Calculated properties

Calculations on ScRu₂Al [Fm3̄m] with PBE yield a volume of 15.0 Å³ per atom. Calculations on calcium disilicide [I4₁/amd] with vdW-DF-C09 yield a volume of 20.3 Å³ per atom. Experiment gives CaSi2 (P-3m1) a volume of 22.25 Å³/atom (diffraction). Calculations on Sr₃Lu₄O₉ [C2/m] with HSE06 yield a volume of 14.6 Å³ per atom. Calculations on Zn2SSe [P-4m2] with PBE yield a volume of 22.0 Å³ per atom.